orthorhombic CaAg2SiS4 in I222 by PET-MAD-S 1.6+D3(BJ) (machine-learned potential) -> ΔEf -1.04 eV/atom
h-iron(II,III) oxide in Cmcm by r2SCAN+U -> bulk modulus K 197 GPa [experiment: Fe3O4 (inverse spinel, Fd-3m): bulk modulus 180 GPa (single crystal, single-crystal XRD in diamond anvil cell)]
hexagonal ZrZn2 in P6/mmm by DFT (r2SCAN) -> Fermi-level density of states 0.69 per eV per atom
orthorhombic BaSi2O2N2 in Cmc2_1 by DFT (r2SCAN) (remark: signs depend on the cell's orientation) -> d31 coefficient for second-harmonic generation 1.52 pm/V, d33 coefficient for second-harmonic generation -0.62 pm/V, d32 coefficient for second-harmonic generation 0.58 pm/V